Calculated properties

Q: What does a dielectric-dependent hybrid with spin–orbit coupling give for the CaTiO3/La0.5Y0.5AlO3 interface, pseudomorphic on CaTiO3(001)?
A: The ΔE_v (CaTiO3 relative to La0.5Y0.5AlO3) is 0.263 eV, the computed bandgap of CaTiO3 is 3.919 eV and the computed bandgap of La0.5Y0.5AlO3 is 6.579 eV.

Task: estimate the DFT-r2SCAN result for ordered YIn0.5Ga0.5 [P4/mmm].
Answer: single-crystal elastic constant C11 97.6 GPa, single-crystal elastic constant C12 34.7 GPa, single-crystal elastic constant C13 60.5 GPa, single-crystal elastic constant C33 79.4 GPa, single-crystal elastic constant C44 45.9 GPa and single-crystal elastic constant C66 50.5 GPa

Q: What does DFT-r2SCAN give for AuSb2Se [C2/m]?
A: The DOS at the Fermi level (SOC included) is 0.51 per eV per atom.

Q: What does DFT-HSE06 give for the F_O–Hf_Al pair in corundum (aluminium oxide)?
A: The (−1/−2) defect level above the top of the valence band is 7.21 eV and the (−1/−2) defect level below the bottom of the conduction band is 0.90 eV.

Task: estimate the r2SCAN+rVV10 result for InTeBr [P2_1/c].
Answer: centre of gravity of the occupied Te 5p states with respect to the top of the valence band -1.81 eV, 4p-projected electron count per Br site in the occupied bands 5.4 and centre of gravity of the occupied Br 4p states with respect to the top of the valence band -1.87 eV

Task: estimate the DFT-PBEsol result for PtCo3 [I4/mmm] (-3% uniaxial strain along [001]).
Answer: average volume per atom 11.6 Å^3/atom

Task: estimate the r2SCAN+rVV10 result for IrRuTiMg [F-43m] (+2% biaxial strain in the (111) plane).
Answer: DOS within ~0.2 eV of E_F 0.662 states/eV per atom, Fermi-surface average of v_F 4.629 10⁵ m/s, strain-induced change in total energy 11.77 meV/atom and avg. in-plane stress (+ = tension) 6.469 GPa

Task: estimate the r2SCAN+rVV10 result for cubic MgAu (110)/monoclinic Cu2GeS3 (010) (remark: this method failed a lab check: work of separation).
Answer: work per unit area to separate the interface into two free surfaces 1.21 J/m²

Task: estimate the DFT (LDA) result for Sr2Cu6As5 [I4/mmm].
Answer: DOS within ~0.4 eV of E_F 0.310 states/eV per atom

Task: estimate the DD-r2SCANH result for neutral V_Ni in AlNiScO4 [Imma] (28-atom cell) (remark: not the ground state).
Answer: computed width of the largest electronic gap close to E_F 1.308 eV, total magnetization of the cell 4 μ_B and max. atomic spin moment m_s 1.743 μ_B

Q: What does BEEF-vdW give for Cu2C4N2H4IBr [P1]?
A: The average volume per atom is 16.1 Å^3/atom.

Q: What does r2SCAN with HSE06 band edges give for Zn vacancy in ZnSn2O5 [Cmcm] (in the growth that favours it most) (remark: further charges may be stable)?
A: The defect formation energy with E_F halfway between the VBM and CBM is 3.40 eV.

Task: estimate the r2SCAN+rVV10 result for Sr2CdI6 [P-31m].
Answer: computed minimum direct band gap with spin-orbit coupling 2.60 eV

Task: estimate the r2SCAN+U result for Cu3ZnFe4O12 [Im-3].
Answer: Cu-3d N(E_F) per eV per Cu atom 0.031, Zn-3d N(E_F) per eV per Zn atom 0.00, Fe-3d N(E_F) per eV per Fe atom 0.089 and O-2p N(E_F) per eV per O atom 0.095

Task: estimate the DFT-r2SCAN result for Co4Ni4Pd [I4/mmm].
Answer: ρ_calc 9.56 g/cm^3, energy above the lowest-energy combination of other phases 50 meV/atom, E_coh per atom 4.60 eV per atom and Fermi-level density of states 0.86 per eV per atom

Task: estimate the r2SCAN+rVV10 result for rhenium(III) bromide [R-3m] (at 300 K).
Answer: frequency at 50% cumulative lattice thermal conductivity 18 cm-1 and frequency at 90% cumulative lattice thermal conductivity 52 cm-1

Task: estimate the DFT-HSE06 result for ZrTh2Ca3P6 [C2/m].
Answer: computed electronic band gap 0.45 eV

Task: estimate the r2SCAN+rVV10 shifted to the HSE06 gap result for AcFrPo2 [R-3m].
Answer: refractive index in the long-wavelength limit 2.50, high-frequency dielectric constant ε_∞ 6.26, index of refraction n for 589 nm light 2.87, double refraction at long wavelengths 0.087, birefringence Δn at 589 nm 0.182 and direct absorption edge (α = 1 μm⁻¹) 2.43 eV

Task: estimate the DFT-r2SCAN result for SnZnBi2O6 [P2_1/c].
Answer: vib. free energy (50 K) 50 meV/atom, vib. free energy (100 K) 47 meV/atom, vib. free energy (200 K) 33 meV/atom, vib. free energy (298 K) 10 meV/atom, vib. free energy (600 K) -99 meV/atom and vib. free energy (1000 K) -301 meV/atom

Task: estimate the DFT-r2SCAN result for In4LaCa3 [P4/mmm].
Answer: CIE L* 83, CIELAB a* (+ red, − green) 1, CIE b* 3 and C*_ab 4

Task: estimate the DFT-r2SCAN result for Pt3CoLa2Si4 [P-4m2].
Answer: single-crystal elastic constant C11 242 GPa, single-crystal elastic constant C12 75.0 GPa, single-crystal elastic constant C13 109 GPa, single-crystal elastic constant C33 218 GPa, single-crystal elastic constant C44 84.3 GPa and single-crystal elastic constant C66 48.3 GPa

In experiments on CsPbBr3 (Pnma), the volume is 39.83 Å³/atom (diffraction).
Q: What does DFT-PBE give for orthorhombic cesium lead tribromide [Pnma]?
A: The average volume per atom is 41.9 Å^3/atom.

Measurements on unstrained CuCrO2 (R-3m) find an ordered moment of 2.8 μB (single crystal, for Cr, 5 K, neutron diffraction).
Q: What does optPBE-vdW give for cuprous chromite [Cmcm] (+1.5% uniaxial strain along [100])?
A: The max. atomic spin moment m_s is 2.742 μ_B, the strain-induced change in total energy is 1.408 meV/atom and the σ (uniaxial, tension positive) is 2.921 GPa.

Q: What does PET-OMat-S (machine-learned potential) give for a (10-10)-oriented PdNbSi surface [P-62m] (9.2 Å film)?
A: The γ_surf is 2.02 J/m².